Within r2SCAN, K4PaNb3O12 (Im-3m) is found to have a density of states effective mass for electrons of 2.6 m_e, an electron effective density of states (Nc) at 300 K of 1e+20 per cm³, an energy separation between the two lowest conduction bands of 0.00 eV, a hole mass of 3.4 m_e, a mdh* of 11 m_e and an effective density of states in the valence band at 300 K of 9.3e+20 per cm³.
Rb2NaWF6 (Fm-3m) was studied in r2SCAN+U, where its Curie–Weiss temperature equals -1.2 K.
Within r2SCAN+rVV10, (NH4)2HAsO4 (P21/c) is found to have an average N Bader charge of -1.24 e, an average H Bader charge of 0.53 e, an average As Bader charge of 2.80 e and an average O Bader charge of -1.26 e.
Within r2SCAN, Hf2TaN3 (#71) is found to have an E_form of -1.6 eV atom⁻¹.
Within r2SCAN-L, SrScAg2Ga2 (#164) (ε_[0001] = +1.5%, uniaxial) is found to have a density of electronic states g(E) within roughly 0.2 eV on either side of the Fermi level of 0.524 states/eV per atom, an E_strain of 1.027 meV atom⁻¹ and a longitudinal stress in uniaxial tension (+) or compression (−) of 1.002 GPa.
ScNbO2(SeO3)2 (P21/c) was studied in Boltzmann equation in r2SCAN, where its fractional contribution of intermode tunnelling to κph at T = 300 K from the phonon Boltzmann equation in r2SCAN equals 54.11 %, its κL,max/κL,min at 300 K (r2SCAN, BTE) equals 1.50, its lattice thermal conductivity along the least conductive direction at 300 K (BTE, r2SCAN) equals 0.77 W/m-K and its r2SCAN BTE mode-averaged phonon linewidth normalized by frequency at 300 K equals 4.84 %.
MnTh2Se5 (#15) was studied in r2SCAN+rVV10, where its electron band mass equals 2.70 m_e.
Pd5AuIn3 (#193) was studied in r2SCAN, where its theoretical Eg equals 0.0 eV.
Within r2SCAN, Sr2CuZnO2Se2 (#156) is found to have a bulk modulus B of 62 GPa.
Within PBEsol, Ta2ZrGe6 (C222) is found to have a density of electronic states g(E) within roughly 0.2 eV on either side of the Fermi level of 0.257 states/eV per atom, a G_Hill of 113.2 GPa, a modulus of elasticity (Hill average) of 272.1 GPa, a ν (Hill average) of 0.202, a longitudinal sound velocity vl (polycrystalline) of 5.492 km/s and a transverse sound velocity vt of the polycrystalline aggregate of 3.356 km/s.
Within r2SCAN, CaPdAl (#189) is found to have a Re(ε) at 633 nm of -9.3 and an absorptive part ε2 of the complex permittivity for 633 nm light of 10.
A Cl self-interstitial in BaPtCl6 (#15) was studied in r2SCAN+rVV10 with HSE06 band edges, where its luminescence band width at 300 K for capture of a hole by the defect with charge -1 equals 0.50 eV.
Within r2SCAN+U, RaGdFe2O5 (#123) is found to have a net magnetization of 0.0 Bohr magnetons per atom.
Within r2SCAN, Au substituting for Fe in FePd2Ni5 (Pbam) (1 in 4) is found to have a density of electronic states g(E) within roughly 0.4 eV on either side of the Fermi level of 0.946 states/eV per atom, a spin polarization around the Fermi energy of -69.72 %, a net spin magnetisation per cell of 26.86 Bohr magnetons and a highest spin moment of any atom of 3.236 Bohr magnetons.
Within r2SCAN, Ca2Ni3IrSi4 (#115) is found to have a 3d-projected local density of states at the Fermi level per eV per calcium atom of 0.30, a 3d-projected local density of states at the Fermi level per eV per nickel atom of 0.35, a 5d-projected local density of states at the Fermi level per eV per iridium atom of 0.35 and a 3p-projected local density of states at the Fermi level per eV per silicon atom of 0.30.
LiO (P42/mnm) (at 3 GPa) was studied in RS-DDH, where its theoretical Eg equals 7.7 eV. As measured, LiO (P63/mmc) at ambient pressure has an optical gap of 3.0 eV (powder, 295 K, UV/Vis diffuse reflectance).
Within PET-OMat-S (machine-learned potential), Y4PNS2 (#10) is found to have a frequency of the lowest Γ-point optical mode (negative values denote imaginary frequencies) of 92.60 cm-1.
Within r2SCAN+rVV10 shifted to the HSE06 gap, ScUSe4 (#10) is found to have a theoretical excess of the optical onset over the energy gap of 0.49 eV, an E_onset (direct absorption, α = 10/μm) of 2.44 eV, an α at 589 nm (direct transitions only) of 1.9 per μm and a theoretical maximum power conversion efficiency of a 0.5 μm thick solar cell from direct absorption of 17.6 %.
Within r2SCAN+rVV10, PtGeS3 (#12) is found to have an average volume per atom of 22 A^3/atom.
Within r2SCAN, CaSnTeO6 (#149) (remark: signs depend on the cell's orientation) is found to have a Pockels coefficient r22 of -0.08 pm/V and a Pockels coefficient r41 of -0.04 pm/V.
Within r2SCAN+rVV10, DyYGeCl2 (P3m1) (remark: 4f levels left out) is found to have a theoretical Eg of 0.2 eV.
BaCdH2O2At2 (#8) was studied in HSE06 (remark: without LO-TO splitting), where its top zone-centre optical mode equals 3792 cm-1.
LiLa4CoO8 (Cmmm) was studied in r2SCAN + SOC, where its MAE/V equals 0.0008 MJ/m³ and its magnetocrystalline anisotropy energy equals 0.0009 meV per magnetic atom.
LaHfSb (#139) was studied in r2SCAN+rVV10, where its theoretical Eg^SOC equals 0.00 eV.